DFT results

* caesium hexafluoroosmate(V) in R-3m, rhombohedral: r²SCAN average net Bader charge per Cs atom 0.97 e, average net Bader charge per Os atom 2.76 e, average net Bader charge per F atom -0.62 e
* MgZn4Ga in F-43m, cubic: r²SCAN CIELAB lightness L* 94, CIELAB a* 1, b* (CIELAB color) 1, chroma in the CIE L*a*b* colour space 1
* potassium hexafluoroiridate(IV) in P-3m1, trigonal, (01-11) surface, top layer 2 F, then F, from the bulk band edges: r²SCAN surface electron affinity 5.9 eV
* CaV2(HPO4)(PO4)2 in P21/c, monoclinic: r2SCAN+U CBM effective mass 9.30 mₑ
* Sc8Te in P-62m, hexagonal: r²SCAN CIELAB lightness L* 79, CIELAB a* -3, b* (CIELAB color) 5, chroma in the CIE L*a*b* colour space 6
* Li3Nd2YSe6 in C2/m, monoclinic: r2SCAN shifted to the HSE06 gap (remark: 4f levels left out) calculated excess of the optical onset over the energy gap 1.03 eV, direct optical absorption onset E_onset at 10 μm⁻¹ 3.31 eV, α_dir(589 nm) 0.00 per μm, ideal solar cell efficiency for a 0.5 μm thick absorber with direct absorption only 2.0 %
* GeTaF7 in P21, monoclinic: r2SCAN+rVV10 and r2SCAN Froehlich coupling parameter of the electron polaron 13.4, hole Fröhlich coupling constant 13.0, effective LO phonon energy ħω_LO 46 meV
* Ag2ZnBr4 in I-4, tetragonal: HSE06 calculated minimum direct band gap 3.356 eV, directional harmonic mean hole mass ⟨1/m_h*⟩⁻¹ 1.483 mₑ, shear modulus (VRH average) 5.41 GPa, modulus of elasticity (Hill average) 14.07 GPa, elastic tensor component C11 18.37 GPa, elastic tensor component C12 12.69 GPa
* Ca6ZrSe8 in Fm-3m, cubic, (1 0 0) surface, top layer Ca2ZrSe4, then Se, from the bulk band edges: HSE06 surface ionization energy 5.7 eV
* Ag3Fe(AsO4)2 in C2/m: r2SCAN+U AFM–PM transition temperature T_N 5.9 K, T_MF 35 K, θ_CW -41 K
* Ba2AgAu3Zn4 in P-4m2: r²SCAN ρλ along the worst axis 24.8 ×10⁻¹⁶ Ω m²
* Ni4Pt3 in Immm, orthorhombic: HSE06 calculated energy gap 0.0 eV
* LaAsP4 in P21/m: r2SCAN + SOC (remark: The undoped crystal's own electrons and holes change the coefficient by 10 μV/K or more up to 10¹⁸ per cm³ at 300 K, up to 10¹⁹ at 600 K and up to 10²⁰ at 900 K, and the second set's often at heavier doping and lower temperature too. Those values, of which some even have their sign reversed, hang on the gap, and on giving electrons and holes the same relaxation time. r2SCAN usually makes a gap too narrow. HSE06 gives these bands a gap of 0.63 eV) intrinsic Seebeck coefficient at room temperature with DOS scattering -442 μV K⁻¹, intrinsic Seebeck coefficient at 600 K with DOS scattering -270 μV K⁻¹, intrinsic Seebeck coefficient at 900 K with DOS scattering -199 μV K⁻¹
* gurimite (barium orthovanadate): GGA-PBEsol (remark: without LO-TO splitting) top zone-centre optical mode 861 cm^-1
* LaScO2S in P4mm, tetragonal: r²SCAN formation energy from the elements -3.4 eV atom⁻¹
* hexagonal Mn3Sn: GGA-PBEsol volume 13 Å³/atom; vs experiment: volume 15.77 Å³/atom (diffraction)
* VPtGe in P21/m, monoclinic: PBEsol+DMFT largest lasting magnetic moment of any d shell in the paramagnetic regime 0.225 μB, maximum instantaneous local moment of a d shell 1.855 μB, quasiparticle mass enhancement 1.242
* Cs3Y3USe8 in R-3m, rhombohedral: r2SCAN+rVV10 E above hull 0.0 meV/atom, E_coh 4.81 eV atom⁻¹, D_calc 5.00 g/cc, DFT+SOC formation energy -1.947 eV atom⁻¹
* ZnAl2HfN4 in Pm, monoclinic: MACE-MPA-0+D3(BJ) (machine-learned potential) formation energy from the elements -1.2 eV atom⁻¹
* Ra3CrS5 in P63/mcm, hexagonal: r²SCAN largest local moment 2.74 μB, μ_0M_s 0.00 T, magnitude of the spin polarization at the Fermi level 0.00 %, energetic preference for ferromagnetism over the lowest-lying alternative ordering -30 meV per magnetic atom
* LNO327-2222 in Cmcm, orthorhombic: HSE06 largest sphere-integrated Ni moment magnitude 1.43 μB; vs experiment: ordered moment 0.66 μB (powder, for Ni, 4 K, muon spin rotation)
* Ca2AlNbO6 in C2/m: r2SCAN shifted to the HSE06 gap refractive index extrapolated to infinite wavelength 2.04, high-frequency dielectric constant ε_∞ 4.14, n(589 nm) 2.08, optical birefringence (λ → ∞) 0.019, Δn(589 nm) 0.019, Abbe coefficient 30
* rhombohedral barium bismuth oxide, (10-10) surface, film 3.6 angstroms in thickness: GGA-PBEsol surface electron affinity 4.1 eV
* BaBe2(BO3)2 in Fddd, orthorhombic, at a temperature of 300 K: r²SCAN 100 × F_cubic/F_harmonic at classical thermal displacements 13, 100 × τ_4ph⁻¹/τ_total⁻¹ for heat-carrying modes 15, coherence contribution to lattice thermal conductivity in percent 13